Computed values

We ran DFT-PBE on Tl3AsSe3 [R3m] and found that its c33 is 16.0 GPa, its c44 is 3.3 GPa and its c66 is 2.9 GPa. In experiments on it, the C33 is 37.2 GPa (acoustic velocity) and the C44 is 8.15 GPa (acoustic velocity).
When AlRbP [P-3m1, #164] is calculated with hybrid DFT (HSE06), the calculated E_gap is 0.00 eV.
We ran r²SCAN+rVV10 on C26H48Cl2P2Pd [P1, #1] and found that its electron effective mass m* is 4.70 mₑ.
We ran RPBE on wolframite-type WMgO4 (remark: without LO-TO splitting) and found that its highest optical phonon frequency at Γ is 870 cm-1. Experiment gives WMgO4 (P2/c) a highest zone-centre phonon of 916.8 cm⁻¹ (wolframite, 298 K, highest Raman-active mode, Ag; infrared modes not listed, Raman spectroscopy).
When C12H12N10NiO4S2 [P-1, #2] is calculated with r²SCAN+rVV10, the electron density-of-states effective mass is 8.5 mₑ, the effective conduction band density of states (300 K) is 6.2e+20 cm^-3, the gap to the next-higher conduction band in the same spin channel is 0.21 eV, the exchange splitting between the conduction band minima of the two spin channels is 0.00 eV, the hole effective mass is 15 mₑ and the mdh* is 9.0 mₑ.
When epsilon-VO(PO4) [Cc] is calculated with DFT (r2SCAN), the ΔEf is -2.43 eV/atom. When VO(PO4) (phase not stated) is measured, the formation enthalpy is -1658.5 kJ/mol (298 K).
We ran r²SCAN with HSE06 band edges on Ir on Si(111) and found that its electron injection barrier is 0.65 eV and its hole injection barrier is 0.47 eV. Experiment gives Ir on Si a Schottky barrier for electrons of 0.77 eV (300 K, n-type; average where reported values spread) and a Schottky barrier for holes of 0.25 eV ((001) face, laterally homogeneous, image-force corrected, I/V).
When MoV2F8 [C2/m, #12] is calculated with r²SCAN+U, the Bader volume averaged over V sites is 9.1 Å³, the Bader volume averaged over Mo sites is 13.1 Å³ and the Bader volume averaged over F sites is 13.7 Å³.
We ran DFT (r2SCAN) on ordered Zr0.5Ti0.5N [I41/amd, #141] and found that its electric field gradient (EFG) Vzz at zirconium nuclei is 2.55 ×10²¹ V/m², its Zr-site field-gradient asymmetry parameter is 0.00, its size of the Zr NMR quadrupolar coupling CQ is 10.9 MHz, its highest nuclear quadrupole resonance frequency of zirconium is 3.26 MHz, its electric field gradient (EFG) Vzz at titanium nuclei is -2.10 ×10²¹ V/m² and its Ti-site field-gradient asymmetry parameter is 0.00.
We ran r²SCAN+rVV10 shifted to the HSE06 gap on RbLiPb2Cl6 [R3] and found that its refractive index at 589 nm (E ⊥ c) is 1.96 and its index of refraction along c at a wavelength of 589 nm is 1.95.
We ran r²SCAN+D3(BJ)-ATM on In5P2As3 [Cm] and found that its hole eff. mass (directional harmonic avg.) is 0.094 mₑ.
We ran DFT (r2SCAN) on PtLa2KO5 [P4/mbm, #127] and found that its K 3p electron count per atom (filled states) is 6.0, its occupied K 3p band center relative to the valence band maximum is -12.82 eV, its La 5d electron count per atom (filled states) is 1.2, its occupied La 5d band center relative to the valence band maximum is -2.88 eV, its La 4f electron count per atom (filled states) is 0.2 and its occupied La 4f band center relative to the valence band maximum is -1.90 eV.
When Ca2BaAs2 [P-3m1, #164] is calculated with r²SCAN+rVV10, the mass per unit volume is 3.75 g/cm³, the energy above the convex hull of competing phases is -34 meV atom⁻¹ and the cohesive energy Ec is 3.97 eV/atom.
We ran DFT (r2SCAN) on ordered Mg0.75Zn0.25O [Pmmm, #47] (P = 16 GPa) and found that its cell parameter a is 2.909 Å, its cell parameter along the b axis is 4.107 Å, its c-axis lattice parameter is 5.811 Å, its mass per unit volume is 4.839 g/cm³, its mean nearest-neighbour (NN) spacing is 2.044 Å and its shortest Mg–neighbor distance in the first coordination shell is 2.027 Å.
We ran r²SCAN+rVV10 on BiY3S6 [R-3, #148] and found that its minimum yttrium–sulfur bond distance d_min is 2.70 Å and its minimum bismuth–sulfur bond distance d_min is 2.74 Å.
We ran DFT (r2SCAN) on FeMnTiSi [F-43m, #216] and found that its imaginary part of the dielectric constant due to interband transitions at 0.5 eV is 26, its imaginary part of the dielectric constant due to interband transitions at 0.75 eV is 5.4, its imaginary part of the dielectric constant due to interband transitions at 1 eV is 5.9, its imaginary part of the dielectric constant due to interband transitions at 1.25 eV is 10, its imaginary part of the dielectric constant due to interband transitions at 1.5 eV is 14 and its imaginary part of the dielectric constant due to interband transitions at 2 eV is 27.